First-principles data

B3 BeSe / PBEsol / mean linear thermal expansion coefficient at 300 K 6.846 10⁻⁶/K / mean Grüneisen parameter at 300 K 0.848 / heat capacity at constant pressure at 300 K 39.52 J/(mol K) / entropy at 298.15 K 43.14 J/(mol K)
rock-salt ScSe (space group Fm-3m) / PBEsol / mean linear thermal expansion coefficient at 300 K 14.15 10⁻⁶/K / mean Grüneisen parameter at 300 K 1.921 / heat capacity at constant pressure at 300 K 49.18 J/(mol K) / entropy at 298.15 K 69.62 J/(mol K)
B2 RhAl (space group Pm-3m) / PBE / mean linear thermal expansion coefficient at 300 K 9.477 10⁻⁶/K / mean Grüneisen parameter at 300 K 2.005 / heat capacity at constant pressure at 300 K 46.00 J/(mol K) / entropy at 298.15 K 52.30 J/(mol K)
galena (PbS) (space group Fm-3m) / PET-OMAD-S (machine-learned potential) / mean linear thermal expansion coefficient at 300 K 22.41 10⁻⁶/K / mean Grüneisen parameter at 300 K 2.289 / heat capacity at constant pressure at 300 K 50.70 J/(mol K) / entropy at 298.15 K 92.44 J/(mol K); vs lab value: linear thermal expansion coefficient 20.3 10⁻⁶/K (300 K), Grüneisen parameter 1.94 (galena), heat capacity 47.8 J/(mol K) (NaCl type, 300 K), standard entropy 91 J/(mol K) (298 K)
Ga4As3N (space group P-43m) / PET-OMAD-S (machine-learned potential) / mean linear thermal expansion coefficient at 300 K 5.211 10⁻⁶/K / mean Grüneisen parameter at 300 K 0.665 / heat capacity at constant pressure at 300 K 180.48 J/(mol K) / entropy at 298.15 K 240.40 J/(mol K)
Au (space group Fm-3m), under an applied pressure of 3 GPa / PET-OMAD-S (machine-learned potential) / mean linear thermal expansion coefficient at 300 K 15.12 10⁻⁶/K / mean Grüneisen parameter at 300 K 3.277 / heat capacity at constant pressure at 300 K 25.57 J/(mol K) / entropy at 298.15 K 47.03 J/(mol K); vs lab value: Au (Fm-3m) at ambient pressure: linear thermal expansion coefficient 14.2 10⁻⁶/K (annealed), Grüneisen parameter 3.03 (293 K, from expansion), standard entropy 11.32 cal/(mol K) (298.16 K, calorimetry); Au (fcc, Fm-3m) at ambient pressure: heat capacity 25.5 J/(mol K) (273 to 373 K)
NaCl-type HfC / PBEsol / mean linear thermal expansion coefficient at 300 K 5.320 10⁻⁶/K / mean Grüneisen parameter at 300 K 1.596 / heat capacity at constant pressure at 300 K 37.88 J/(mol K) / entropy at 298.15 K 38.78 J/(mol K); vs lab value: linear thermal expansion coefficient 6.6 10⁻⁶/K (B1 (NaCl), MC_x), heat capacity 34.2 J/(mol K) (293 K), standard entropy 40.1 J/(mol K) (298 K)
Zn4Te3S (space group P-43m) / PET-OMAD-S (machine-learned potential) / mean linear thermal expansion coefficient at 300 K 8.648 10⁻⁶/K / mean Grüneisen parameter at 300 K 0.903 / heat capacity at constant pressure at 300 K 191.36 J/(mol K) / entropy at 298.15 K 307.36 J/(mol K)
L12 LaSn3 / PBEsol / mean linear thermal expansion coefficient at 300 K 17.23 10⁻⁶/K / mean Grüneisen parameter at 300 K 2.073 / heat capacity at constant pressure at 300 K 102.88 J/(mol K) / entropy at 298.15 K 191.60 J/(mol K); vs lab value: linear thermal expansion coefficient 18.8 10⁻⁶/K (293 K)
CsRbBr2 (space group P4/mmm) / PBEsol / mean linear thermal expansion coefficient at 300 K 40.72 10⁻⁶/K / mean Grüneisen parameter at 300 K 1.698 / heat capacity at constant pressure at 300 K 105.12 J/(mol K) / entropy at 298.15 K 228.08 J/(mol K)
Al4As3P (space group P-43m) / PBEsol / mean linear thermal expansion coefficient at 300 K 3.677 10⁻⁶/K / mean Grüneisen parameter at 300 K 0.517 / heat capacity at constant pressure at 300 K 174.16 J/(mol K) / entropy at 298.15 K 208.32 J/(mol K) / birefringence (extraordinary less ordinary index) 0.000
AlB2-type TiB2 (space group P6/mmm) / PET-OMAD-S (machine-learned potential) / mean linear thermal expansion coefficient at 300 K 5.653 10⁻⁶/K / mean Grüneisen parameter at 300 K 1.393 / heat capacity at constant pressure at 300 K 44.40 J/(mol K) / entropy at 298.15 K 27.669 J/(mol K); vs lab value: linear thermal expansion coefficient 8 10⁻⁶/K, heat capacity 10.58 cal/(mol K) (298 K), standard entropy 6.808 cal/(mol K) (298 K)
fcc Ca (space group Fm-3m) / LDA / mean linear thermal expansion coefficient at 300 K 19.16 10⁻⁶/K / mean Grüneisen parameter at 300 K 0.997 / heat capacity at constant pressure at 300 K 25.50 J/(mol K) / entropy at 298.15 K 41.45 J/(mol K); vs lab value: linear thermal expansion coefficient 22.3 10⁻⁶/K (α, fcc, 273 to 673 K, average over range), Grüneisen parameter 1.2, heat capacity 26 J/(mol K) (298 K), standard entropy 9.95 cal/(mol K) (fcc)
ordered SrSe0.75S0.25 (space group Pm-3m) / PET-OMAD-S (machine-learned potential) / mean linear thermal expansion coefficient at 300 K 15.53 10⁻⁶/K / mean Grüneisen parameter at 300 K 1.587 / heat capacity at constant pressure at 300 K 49.38 J/(mol K) / entropy at 298.15 K 79.16 J/(mol K)
ordered AlAs0.25P0.75 (space group P-43m) / PBEsol / mean linear thermal expansion coefficient at 300 K 3.144 10⁻⁶/K / mean Grüneisen parameter at 300 K 0.473 / heat capacity at constant pressure at 300 K 42.10 J/(mol K) / entropy at 298.15 K 45.66 J/(mol K) / birefringence (extraordinary less ordinary index) 0.000
InN (space group Cmc21) / PET-OMAD-S (machine-learned potential) / mean linear thermal expansion coefficient at 300 K 4.342 10⁻⁶/K / mean Grüneisen parameter at 300 K 0.803 / heat capacity at constant pressure at 300 K 39.52 J/(mol K) / entropy at 298.15 K 47.00 J/(mol K); vs lab value: InN (hexagonal, P63mc): standard entropy 43.5 J/(mol K) (298 K); InN (wurtzite, P63mc): linear thermal expansion coefficient 3.8 10⁻⁶/K (298 K), heat capacity 41.74 J/(mol K) (300 K, calorimetry)